Simulation summary

AlAsSiSe (space group P3m1, #156) / rVV10 / elastic constant C13 14.29 GPa / elastic constant C33 32.26 GPa / elastic constant C44 8.68 GPa / Poisson's ratio (Hill average) 0.259
tetragonal strontium carbide / vdW-DF-cx / volume 18.8 Å³/atom [experiment: volume 19.09 Å³/atom (diffraction)]
P4/mmm MnAl(001) on Fm-3m Rh2P(100) / r2SCAN+rVV10 / work of separation 6.19 J/m² / shortest distance across 2.50 Å / contact potential -0.17 eV
C20H16Br2 (space group P-1, #2), (001) in-plane biaxial strain of +0.75% / HSE06+D3 (remark: doubtful) / hole mass (harmonic mean over directions) 5.972 m_e